Simulation summary

Compound	Space group	System	Functional	Remark	Result	experiment
BaSiB₂Se₆	P1	neutral silicon vacancy, Si-rich	r²SCAN	ends as another defect, in which one B atom has moved into the empty site	change in total magnetic moment 0.0 μ_B	-
SnMn₃	Fm-3m	-4.5% uniaxial strain along [001]	rVV10	not the ground state; doubtful	V/N 14 A^3/atom	unstrained SnMn3 (P63/mmc): volume = 15.77 Å³/atom (diffraction)
CuRh₂Cr	Pmmm	-	r²SCAN	-	max. atomic-sphere spin moment ms 2.58 μ_B	-
ZnSnPbSe₃	P3m1	-	r²SCAN	-	V/N 32 A^3/atom	-
Ga₆Fe₆Lu	Immm	-	r²SCAN	-	d ln M/d ln V 1.13; bulk modulus under hydrostatic loading 127 GPa	-
NiMgNa₂F₆	P2₁/c	-	r²SCAN+U	-	shortest Mg–F distance 1.98 Å; shortest Ni–F distance 2.01 Å; shortest Na–F distance 2.27 Å	-
Zn₆FeSc₂	C2/m	-	r²SCAN	-	C11 151 GPa; C12 58.2 GPa; C13 70.0 GPa; C22 134 GPa; C23 93.8 GPa; C33 112 GPa	-
Pd₅Sr	P6/mmm	-	r²SCAN	-	real part of the dielectric function at 633 nm -8.5; ε2 at 633 nm 17	-
Pt₂Pd₈Ge	C2/m	-	r²SCAN	-	Fermi-level DOS projected onto Pd 4d orbitals (per eV per Pd atom) 1.08; Fermi-level DOS projected onto Pt 5d orbitals (per eV per Pt atom) 1.56; Fermi-level DOS projected onto Ge 4s orbitals (per eV per Ge atom) 0.11; Fermi-level DOS projected onto Ge 4p orbitals (per eV per Ge atom) 0.22	-
Cu₂Ni₅SiB₂	P4/mbm	-	r²SCAN	-	real part of the dielectric function at 633 nm -9.9; ε2 at 633 nm 16	-
AuInSe2	I-42m	electrons	HSE06 + spin-orbit coupling	-	Seebeck coefficient at 600 K and a carrier concentration of 1e+18 cm⁻³ -482 uV/K; Seebeck coefficient at 600 K and a carrier concentration of 1e+19 cm⁻³ -290 uV/K; Seebeck coefficient at 600 K and a carrier concentration of 1e+20 cm⁻³ -146 uV/K; Seebeck coefficient at 600 K and a carrier concentration of 1e+21 cm⁻³ -62 uV/K	-
LiB₆C	Amm2	-	r²SCAN	-	theoretical band gap Eg 1.5 eV	-
Y3InO6	R-3	N on O's site, site 18f at 0.03 0.21 0.4	r²SCAN with HSE06 band edges	-	(2+/0) charge transition level above the VBM 1.39 eV; (2+/0) charge transition level below the CBM 3.81 eV; (0/-) charge transition level above the VBM 2.28 eV; (0/-) charge transition level below the CBM 2.92 eV	-
PuSe₂Br₂	P-1	-	r²SCAN+rVV10	-	V/N 31 A^3/atom	-
VMg₂SbO₆	R3	at 600 K	r²SCAN	-	3rd-order/2nd-order force ratio in percent for thermal displacements with classical statistics 21; percentage of the inverse lifetime of heat-carrying phonons due to four-phonon collisions 6; coherences' conductivity κC as a percentage of total lattice thermal conductivity 12	-
Zn2Pt3O8	C2/m	electrons	HSE06 + spin-orbit coupling	-	maximum power factor divided by relaxation time at 300 K 17 ×10¹⁰ W/(m K² s); maximum power factor divided by relaxation time at 600 K 39 ×10¹⁰ W/(m K² s); maximum power factor divided by relaxation time at 900 K 51 ×10¹⁰ W/(m K² s)	-
RaUBr6	Cc	-	r²SCAN+rVV10	-	electric field gradient Vzz at Ra 8.33 ×10²¹ V/m²; (Vxx − Vyy)/Vzz at the Ra site 0.13	-
hafnium(IV) sulfide	Fd-3m	-	HSE06 + spin-orbit coupling	-	intrinsic Seebeck coefficient at 900 K -373 uV/K	-
Al₂ZnPt	Cmcm	-	r²SCAN	metallic, and in good metals electrons carry most of the heat	Pugh ratio (K/G) 2.21; speed of sound (longitudinal) 4.49 km s⁻¹; shear-wave speed cs 2.38 km s⁻¹; vm 2.66 km s⁻¹; θ_Debye 317 K; minimum lattice thermal conductivity 0.83 W/mK	-
vacancy-ordered double perovskite caesium hexachloroplatinate	-	p-type carriers	HSE06 + spin-orbit coupling	The holes are so heavy that they may hop rather than move in bands, which the calculation assumes	Seebeck coefficient at 900 K and a carrier concentration of 1e+18 cm⁻³ 801 uV/K; Seebeck coefficient at 900 K and a carrier concentration of 1e+19 cm⁻³ 603 uV/K; Seebeck coefficient at 900 K and a carrier concentration of 1e+20 cm⁻³ 404 uV/K; Seebeck coefficient at 900 K and a carrier concentration of 1e+21 cm⁻³ 204 uV/K	-
In₈Mg₃	C2/m	-	r²SCAN	-	C44 11.8 GPa; C55 10.0 GPa; C66 10.0 GPa; C15 2.7 GPa; C25 0.5 GPa; C35 -0.5 GPa	-
Au₁₁NiBa	C2/m	-	r²SCAN	-	Fermi-level DOS projected onto Ba 5d orbitals (per eV per Ba atom) 0.27; Fermi-level DOS projected onto Ni 3d orbitals (per eV per Ni atom) 1.13; Fermi-level DOS projected onto Au 5d orbitals (per eV per Au atom) 0.076	-
Ni₂MgO₃	Immm	-	r²SCAN+U	-	effective mass of electrons 2.50 m_0	-
Ta₂ScB₆	P6/mmm	-	r²SCAN	-	average Bader volume per Sc atom 8.6 Å3; average Bader volume per Ta atom 11.8 Å3; average Bader volume per B atom 8.5 Å3	-
ScNi4Sb2	P42/mnm	-	GGA-PBEsol	-	V/N 15 A^3/atom	-
LiN₃·H₂O	P6₃/mcm	-	r²SCAN	-	occupation n_2p per O atom 5.1; occupied O 2p band centre relative to the VBM -4.88 eV; occupation n_2p per N atom 3.3; occupied N 2p band centre relative to the VBM -4.53 eV; occupation n_1s per H atom 0.4; occupied H 1s band centre relative to the VBM -8.08 eV	-
Ti₆C₃O₂	C2/m	-	phonons alone in r²SCAN, at 300 K	-	r2SCAN electron mean free path at 300 K 8.1 nm	-
NiAl(110) on LaScO3(100) (orthorhombic perovskite structure)	-	-	r²SCAN+rVV10	-	equilibrium interface separation deq 2.10 Å	-
Na3Sr3SbAs2	P-62m	-	r²SCAN+rVV10	-	m*_DOS (electrons) 0.23 m_0; effective DOS Nc (T = 300 K) 2.8e+18 cm⁻³; energy difference between the first and second conduction bands 0.41 eV; hole effective mass 0.59 m_0; valence band DOS mass 0.87 m_0; Nv at 300 K 2e+19 cm⁻³	-
Ba3PbMgUO9	P4/nmm	-	r²SCAN	-	calculated density 7.49 g cm⁻³; formation energy with respect to competing phases 14 meV atom⁻¹; atomisation energy per atom 5.61 eV/atom	-
KNiAl₂(PO₄)₃·2H₂O	C2/c	-	HSE06	-	largest sphere-integrated Ni moment magnitude 1.74 μ_B	-
Sr2Nb2O7	C2/m	electrons	HSE06 + spin-orbit coupling	-	Seebeck coefficient at 600 K and a carrier concentration of 1e+18 cm⁻³ -766 uV/K; Seebeck coefficient at 600 K and a carrier concentration of 1e+19 cm⁻³ -568 uV/K; Seebeck coefficient at 600 K and a carrier concentration of 1e+20 cm⁻³ -369 uV/K; Seebeck coefficient at 600 K and a carrier concentration of 1e+21 cm⁻³ -164 uV/K	-